Calculated properties

r²SCAN run on Zr-Ni-Pd compound Zr₂Ni₂Pd [No. 127] finished: absorption cross section per unit volume of a small sphere in water from 400 to 700 nm = 13 μm²/μm³, absorption cross section per unit volume of a small sphere in water from 700 to 1350 nm = 5.4 μm²/μm³
r²SCAN run on zirconium titanium sulfide (Zr₂Ti₃S₂) [No. 12] finished: imaginary part of the dielectric constant due to interband transitions at 3 eV = 16, imaginary part of the dielectric constant due to interband transitions at 5 eV = 8.0
r²SCAN shifted to the HSE06 gap + SOC run on RbTlH₂Cl₄ [No. 97] finished: RI (long-wavelength limit) = 1.80, ion-clamped dielectric constant = 3.23, real refractive index (589 nm) = 1.84, optical birefringence (λ → ∞) = 0.088, birefringence at 589 nm = 0.092, Abbe number Vd = 27
r²SCAN and r²SCAN+rVV10 run on BeCN₂ [No. 8] finished: highest longitudinal-optic (LO) polar mode frequency = 1748 cm⁻¹
r²SCAN run on titanium copper antimonide (Ti₂CuSb₃) [No. 115] finished: formation enthalpy = -0.33 eV atom⁻¹
r²SCAN with HSE06 band edges run on orthorhombic potassium calcium fluoride [No. 62], La substituting for Ca, Δμ at the growth limit of lowest defect ΔHf finished: defect formation energy E^f for a mid-gap Fermi level = -1.94 eV
r²SCAN run on indium aluminum ruthenium oxide (InAlRuO₆) [No. 163] (remark: without LO-TO splitting) finished: highest phonon wavenumber at q = 0 (without LO–TO splitting) = 734 cm⁻¹
DD-RSH-CAM run on magnesium tin oxide (MgSn₂O₅) [No. 63], Mg on the Sn site finished: (0/1-) thermodynamic transition level above the valence band edge = 3.05 eV, (0/1-) thermodynamic transition level below the conduction band edge = 2.17 eV, (1-/2-) thermodynamic transition level above the valence band edge = 3.61 eV, (1-/2-) thermodynamic transition level below the conduction band edge = 1.62 eV
r²SCAN+rVV10 run on a-Ga₈S₁₂Te₈₀ (remark: a learned potential made the glass) finished: mass density (ρ) = 5.412 g/cm³, E-modulus = 20.207 GPa, average number of nearest neighbors per atom = 2.397, average bond length = 2.703 angstrom, formation energy per atom (E_form) = -0.024 eV atom⁻¹
r²SCAN and r²SCAN+rVV10 run on chalcopyrite MgSnSb₂ (remark: signs depend on the cell's orientation) finished: ionic contribution to the electro-optic coefficient r63 = 0.85 pm/V, ionic contribution to the electro-optic coefficient r41 = 0.82 pm/V
r²SCAN run on Sc-Fe-Pt compound Sc₂Fe₃Pt [No. 194] finished: imaginary part of the dielectric constant due to interband transitions at 3 eV = 15, imaginary part of the dielectric constant due to interband transitions at 5 eV = 8.2
r²SCAN run on AuPO4 [C2/c], (110) surface, ending in half a plane of O over O, O, P, Au, P, O, O, 2 O and Au and, on the other side, ending in half a plane of O over Au, 2 O and O finished: average surface energy of the two slab faces = 1.15 J m-2, tensile surface stress averaged over both faces and all in-plane directions = -0.6 N/m
r²SCAN run on Sr-Ca-Pd compound SrCa₂Pd [No. 63] finished: Drude plasma energy ħΩ_p = 2.55 eV, r.m.s. Fermi speed = 4.09 ×10⁵ m/s, interconnect figure of merit ρλ = 33.0 ×10⁻¹⁶ Ω m², minimum plasma frequency = 2.20 eV, maximum plasma energy ħω_p = 2.89 eV, resistivity × MFP along the best axis = 26.1 ×10⁻¹⁶ Ω m²
GGA-PBEsol run on scandium indium nitride (ScIn₄N₅) [No. 8] finished: theoretical largest energy gap near the Fermi level = 0.510 eV, theoretical energy gap between occupied and unoccupied states = 0.510 eV
r²SCAN+rVV10 run on HAs₂PO₆ [No. 14] finished: vertical distance between the top and bottom atoms of a layer = 4.15 angstrom, interlayer spacing in the crystal = 5.78 angstrom, min. interlayer contact length = 2.99 angstrom
HSE06 run on Bi in place of Ge or Si at the interface of C49-TiSi2(010) on Si0.5Ge0.5(001), 1.62×10¹⁴ per cm² (remark: a lone dopant may differ; an idealized interface; the same calculation in r2SCAN failed its lab check) finished: energy at the Ge site in bulk Si₀.₅Ge₀.₅ relative to the main interface site = 1.56 eV, ΔE vs. main interface site (Si site, 3rd atomic layer of Si₀.₅Ge₀.₅) = 0.94 eV, energy difference between the substitutional Si site in the first atomic layer of C49-TiSi₂ and the main interface site (former minus latter) = 0.00 eV, site energy of the impurity at a bulk Si lattice site in C49-TiSi₂ with respect to the main interface site = 2.91 eV
HSE06 run on Sr₃ZnNb₂O₉ (strontium zinc niobate) [No. 164] finished: ion-clamped dielectric constant = 4.21, optical refractive index = 2.05, Δn = 0.024, reflectance in the transparent region below the gap = 0.119, clamped-ion polarisability = 24.0 Å³ per formula unit
r²SCAN run on indium gallium nitride (InGa₄N₅) [No. 36] finished: BTE-calculated LTC along the a axis at 300 K using r2SCAN = 53.59 W/m·K, b-axis lattice thermal conductivity at 300 K from the Boltzmann transport equation with r2SCAN = 74.53 W/m·K, lattice thermal conductivity along [001] at 300 K obtained by solving the BTE with r2SCAN force constants = 83.35 W/m·K, phonon mean free path at 50% cumulative lattice thermal conductivity at 300 K (BTE, r2SCAN) = 395.2 nm, average lattice thermal conductivity κL at 300 K without isotope scattering (Boltzmann transport equation, r2SCAN) = 78.13 W/m·K, four-phonon scattering fraction for heat-carrying modes at 300 K from the Boltzmann transport equation with r2SCAN = 4.0 %; vs experiment: InGa4N5 (alloy, P63mc): thermal conductivity 4.7 W/(m K) (film, doped, 125 nm, along c, 295 K, time-domain thermoreflectance)
r²SCAN run on Mn-Ni-Cu compound MnNiCu₂ [No. 119] finished: 3d-projected electron count per Mn site in the occupied bands = 5.7, centre of gravity of the occupied Mn 3d states with respect to the Fermi energy = -2.92 eV, 3d-projected electron count per Ni site in the occupied bands = 8.9, centre of gravity of the occupied Ni 3d states with respect to the Fermi energy = -1.74 eV, 3d-projected electron count per Cu site in the occupied bands = 9.7, centre of gravity of the occupied Cu 3d states with respect to the Fermi energy = -3.26 eV
PBEsol+U run on Gd₂B₃C₂ [No. 65], -0.75% [001] uniaxial strain finished: near-Fermi-level density of states (DOS, window half-width ≈ 0.2 eV) = 0.295 states/eV per atom, spin polarization P close to the Fermi level = -3.08 %, largest on-site spin moment = 6.913 μB
r²SCAN run on ScNiRhPd [Pmmm] finished: mean Bader basin volume V_Bader of Sc = 9.4 Å³, mean Bader basin volume V_Bader of Ni = 12.9 Å³, mean Bader basin volume V_Bader of Rh = 17.8 Å³, mean Bader basin volume V_Bader of Pd = 17.4 Å³
r²SCAN run on InGa₃N₃As [No. 8], +3% (010) biaxial strain finished: largest As–ligand distance in the first coordination shell = 2.585 angstrom, strain perpendicular to the (010) plane = -1.845 %
HSE06 run on Ba2AlNbO6 [Fm-3m], interstitial H (remark: further charges may be stable) finished: (1+/0) thermodynamic transition level above the valence band edge = 3.77 eV, (1+/0) thermodynamic transition level below the conduction band edge = 0.72 eV
r²SCAN+rVV10 run on ZnSb₂F₁₂ (zinc hexafluoroantimonate) [No. 2] finished: dω/dP of the highest-frequency phonon = 2.2 cm-1/GPa, Gruneisen parameter of the highest phonon mode = 0.09, lowest mode Grüneisen constant from 50 cm-1 upwards = 0.0, bulk modulus of elasticity = 28 GPa
r²SCAN run on LaPtGeSi₂ [No. 107] finished: closest Pt–Si contact distance = 2.42 angstrom, closest Pt–Ge contact distance = 2.53 angstrom, closest La–Si contact distance = 3.22 angstrom
r²SCAN run on tetragonal calcium titanate finished: orientationally averaged clamped-ion permittivity = 5.65; vs experiment: CaTiO3 (Pnma): electronic permittivity 6 (300 K)
r²SCAN run on Mg-Mn-Ir-Ga compound MgMnIr₄Ga₂ [No. 123] finished: 4p-projected electron count per Ga site in the occupied bands = 2.5, centre of gravity of the occupied Ga 4p states with respect to the Fermi energy = -4.58 eV
HSE06+D3 run on cesium mercury sulfide (Cs₂Hg₃S₄) [No. 72] finished: theoretical Eg = 2.91 eV; vs experiment: band gap 2.81 eV (direct)
GGA-PBEsol run on beryllium calcium oxide (BeCa₃O₄) [No. 121] (remark: without LO-TO splitting) finished: highest phonon wavenumber at q = 0 (without LO–TO splitting) = 595 cm⁻¹
r²SCAN run on Ca4Ag2Au [R-3m] finished: average net Bader charge per Ca atom = 1.31 e, average net Bader charge per Ag atom = -1.74 e, average net Bader charge per Au atom = -1.74 e
r²SCAN run on In6Al2P5Sb3 [Pm], neutral In vacancy (site 6 of 6), 32-atom cell, from the pure elements finished: defect formation enthalpy ΔHf = 3.94 eV
r²SCAN run on scandium cobalt silicide (Sc₃Co₂Si₃) [No. 63] finished: shear modulus = 86 GPa, E-modulus = 211 GPa